{"formula": "orthorhombic CsGeB₃O₇", "sg": "Pna2₁", "xc": "r2SCAN0", "calculated band gap [eV]": 8.0, "expt.": "band gap = 5.76 eV"}
{"formula": "triclinic CoTa₂F₁₂", "sg": "P1̄", "xc": "DFT-HSE06", "calculated band gap [eV]": 5.1}
{"formula": "Li5Si2As4", "sg": "C2/m", "xc": "DFT-r2SCAN", "calculated band gap [eV]": 0.0}
{"formula": "MgPd3", "sg": "Fm-3m", "xc": "DFT-r2SCAN", "calculated band gap [eV]": 0.0}
{"formula": "orthorhombic PbCdTe₂", "sg": "Pmc2₁", "xc": "DFT-HSE06", "calculated band gap [eV]": 1.4}
{"formula": "R-phase bismuth ferrite", "case": "-2% biaxial strain parallel to (0001)", "xc": "PBEsol0", "calculated band gap [eV]": 4.2}
{"formula": "CuPS", "sg": "P31", "xc": "TASK", "calculated band gap [eV]": 1.2}
{"formula": "stannite-type CuZn₂GaS₄", "xc": "DFT-HSE06", "calculated band gap [eV]": 2.6}
{"formula": "hexagonal CdGa₃As₃Te", "sg": "P6₃mc", "xc": "DFT-r2SCAN", "calculated band gap [eV]": 0.6}
{"formula": "BiAs7S12", "sg": "Pm", "case": "-0.8% biaxial strain in the (010) plane", "xc": "HSE06+D3(BJ)", "calculated band gap [eV]": 1.6}
{"formula": "rhombohedral InGa₃N₄", "sg": "R3m", "xc": "DFT-HSE06", "calculated band gap [eV]": 1.8, "expt.": "In0.25Ga0.75N (alloy, wurtzite, P63mc): band gap = 2.71 eV (film, spectroscopic ellipsometry)"}
{"formula": "orthorhombic chromium tetraboride", "sg": "Immm", "case": "uniaxially strained by +1.6% along [100], zero transverse strain", "xc": "DFT-r2SCAN", "calculated band gap [eV]": 0.0}